Calculated properties

We ran r²SCAN on Ge₂B₂O₅ (P1) (remark: signs depend on the cell's orientation) and found that its second-harmonic generation coefficient d14 is 0.74 pm/V, its second-harmonic generation coefficient d31 is 0.65 pm/V, its second-harmonic generation coefficient d23 is -0.12 pm/V and its second-harmonic generation coefficient d32 is 0.07 pm/V.
When La₃Ni₄Al₄ (I4̄3m) is calculated with r²SCAN, the small-sphere absorption in water over the 400–700 nm range is 15 μm²/μm³ and the small-sphere absorption in water over the 700–1350 nm range is 4.3 μm²/μm³.
When Sr₃P₂O₈(0001) covered by ThNi₂(0001) is calculated with r²SCAN+rVV10 with HSE06 band edges (remark: this method failed a lab check: a barrier's change between two metals on one substrate), the electron barrier height is 4.37 eV and the hole barrier height is 3.16 eV.
We ran r²SCAN+rVV10 on Bi (Pmmn) and found that its ε2 at 3 eV excluding the intraband (Drude) term is 5.3 and its ε2 at 5 eV excluding the intraband (Drude) term is 2.3.
We ran r²SCAN on BaReO₄ (I4₁/a) and found that its largest local spin moment inside an integration sphere is 0.31 μ_B.
When SrVI₄ (C2/m) is calculated with HSE06, the computed smallest direct gap is 3.81 eV and the computed band gap with SOC is 3.73 eV.
Experimentally, Cs2CoCl4 (Pnma) has a refractive index of 1.596 (powder, at 589 nm, greatest principal value, grain immersion in white light). We ran r²SCAN+U+rVV10 and HSE06 on Cs₂CoCl₄ (Pnma) and found that its electronic dielectric constant is 2.65, its ionic contribution to the dielectric constant is 3.75, its refr. index is 1.63, its double refraction is 0.014, its below-gap reflectance is 0.057 and its clamped-ion polarisability is 19.0 Å³ per formula unit.
We ran LDA on ZrTiAs₂ (P6̄m2) and found that its density of states within about 0.2 eV of the Fermi energy is 0.407 states/eV per atom.
When Cs4CaF5 (I4/m) is calculated with HSE06, the computed energy band gap is 0.00 eV.
We ran HSEsol on Ga₃Al₂P₅(010) surface (Imm2) (9.6 Å film) and found that its surface electron affinity (EA) is 4.45 eV.
When a F-for-O substitution in Lu₂ZrO₅ (Cmcm) (site 8f at 0 0.05 0.62, in the growth that favours it most) is calculated with r²SCAN with HSE06 band edges, the midgap formation energy is -0.97 eV.
When CsBeAs (P63/mmc) is calculated with HSE06, the computed minimum direct band gap is 1.393 eV and the directionally averaged hole effective mass (harmonic mean) is 0.337 mₑ.
When NaCaAlF₆ (P321) is calculated with r²SCAN, the NN Al–F separation is 1.81 angstrom, the NN Na–F separation is 2.18 angstrom and the NN Ca–F separation is 2.25 angstrom.
When amorphous Hf60La26Ti14 oxide is calculated with r²SCAN with HSE06's shift (remark: a learned potential made the glass), the computed Tauc bandgap Eg is 4.451 eV and the refractive index at a wavelength of 633 nm is 2.118.
We ran HSE06 on a K vacancy in KDyS₂ (R3̄m) (remark: further charges may be stable; 4f levels left out) and found that its (1+/1−) thermodynamic transition level above the valence band edge is 0.45 eV and its (1+/1−) thermodynamic transition level below the conduction band edge is 2.77 eV.
When Ta4NiGe (P4/mcc) is calculated with r²SCAN, the ε′(633 nm) is 6.7 and the optical dielectric constant (imaginary part, 633 nm) is 25.
When Cs2NaInF6 (Fm-3m) is calculated with r²SCAN, the vib. free energy (50 K) is 36 meV atom⁻¹, the vib. free energy (100 K) is 32 meV atom⁻¹, the vib. free energy (200 K) is 13 meV atom⁻¹, the vib. free energy (298 K) is -16 meV atom⁻¹, the vib. free energy (600 K) is -147 meV atom⁻¹ and the vib. free energy (1000 K) is -379 meV atom⁻¹.
When Hf₂TiNi₄Si₄ (Immm) is calculated with r²SCAN, the 3p-projected electron count per Si site in the occupied bands is 3.1 and the Si 3p-band center vs. EF (occupied states) is -4.03 eV.
When ZrRhNiCu (Pmmm) (+4.5% uniaxial strain along [001], other dimensions held) is calculated with r²SCAN (remark: without LO-TO splitting), the maximum zone-center phonon frequency (no LO-TO splitting) is 210 cm^-1.
We ran r²SCAN on TiAl3 (P63/mmc) and found that its plasma frequency along the a axis is 4.5 eV and its c-axis plasma frequency is 4.6 eV.
When GaAlAs₂ (Pmm2) is calculated with r²SCAN, the ρ_calc is 4.484 g/cc, the average nearest-neighbour interatomic distance is 2.455 angstrom, the lattice parameter along the a axis is 4.014 angstrom, the b is 4.014 angstrom, the length of lattice vector c is 17.00 angstrom and the mean distance between the arsenic site and the 4 closest atoms is 2.457 angstrom.
We ran r²SCAN on Ac₃Pa₂N₅S₂ (I4/mmm) and found that its electron effective mass in the ab plane is 0.42 mₑ and its electron effective mass me* along the c direction is 0.57 mₑ.
When YSc₃C₂Se₂ (P3m1) is calculated with r²SCAN, the rigidity modulus is 81.5 GPa, the elastic modulus (E) is 199 GPa, the negative ratio of transverse to axial strain is 0.22, the ρ_calc is 4.86 g/cc, the B is 117 GPa and the universal anisotropic index is 0.05.
When the 99Ru Mössbauer spectrum of Y6Ru5Zn (Cmmm) is calculated with r²SCAN, the site-averaged isomer shift δIS (rel. to Ru metal) is -0.15 mm/s.